Within PET-OMAD-S (machine-learned potential), La6Cu3Ni [Amm2] (+1% axial strain in the [010] direction) is found to have a volume of 24.4 Å³/atom.
Ru5Rh [C2/m] was studied in r2SCAN, where its volume equals 13.5 Å³/atom.
TaSe2 [R-3m] was studied in r2SCAN+D3(BJ), where its volume equals 22.4 Å³/atom. Experiment gives TaSe2 (P63/mmc) a volume of 21.67 Å³/atom (diffraction).
MnCoNiTl [F-43m] was studied in LDA, where its volume equals 13.1 Å³/atom.
U2Cu4As5 [I4/mmm] was studied in PBEsol+D3(BJ), where its volume equals 16.1 Å³/atom.
Within r2SCAN+D3(BJ), BaSrTeBr2 [P2/m] is found to have a volume of 39.4 Å³/atom.
MgCu4Ga [F-43m] was studied in r2SCAN, where its volume equals 13.4 Å³/atom.
A substitutionally disordered alloy of Nb3TeS3 [P63/m] was studied in r2SCAN+rVV10, where its volume equals 20.9 Å³/atom.
Ti2Cr2C3 [C2/m] was studied in HISS, where its volume equals 10.0 Å³/atom.
BeTe [P63/mmc] was studied in HSE06+D3, where its volume equals 18.0 Å³/atom.
β-HgS (-1% axial strain in the [001] direction) was studied in Stillinger-Weber (force field), where its volume equals 25.1 Å³/atom. Experiment gives unstrained HgS (F-43m) a volume of 25.05 Å³/atom (diffraction).
GeBi2S2Te2 [Imm2] (at 4 GPa) was studied in r2SCAN+rVV10+SOC, where its volume equals 27.3 Å³/atom.
Within PBE+D3, RbPb2Br5 [I4/mcm] is found to have a volume of 32.1 Å³/atom. In experiments on it, the volume is 32.05 Å³/atom (diffraction).
cubic Li2S was studied in r2SCAN, where its volume equals 15.4 Å³/atom. Experiment gives it a volume of 15.62 Å³/atom (diffraction).
SnSi5 [P3m1] (-1.5% (0001) biaxial strain) was studied in r2SCAN, where its volume equals 21.8 Å³/atom.
Within rev-vdW-DF2, Ga2B2N3As [P3m1] (at 6 GPa) is found to have a volume of 11.2 Å³/atom.
BaAu2O4 [I41/a] was studied in HSE06, where its volume equals 15.3 Å³/atom. When it is measured, the volume is 15.14 Å³/atom (diffraction).
ScAlZrSe5 [Pm] was studied in r2SCAN+rVV10, where its volume equals 25.8 Å³/atom.
Within r2SCAN, MgZn5S3Se3 [P3m1] (+2.4% (0001) biaxial strain) is found to have a volume of 22.4 Å³/atom.
Ba2Sr2CaTi5O15 [Pm] was studied in r2SCAN, where its volume equals 12.3 Å³/atom.
Within PET-OMat-S (machine-learned potential), AuCdGa2 [Cmcm] is found to have a volume of 20.2 Å³/atom.
YScS2 [P4/mmm] was studied in LDA, where its volume equals 18.5 Å³/atom.
Within HSE06, HfNbTaTiC4 [P-1] (-2.4% (100) biaxial strain) is found to have a volume of 10.7 Å³/atom.
Within PET-OMat-S (machine-learned potential), SrAg2Te2 [P-3m1] is found to have a volume of 29.9 Å³/atom.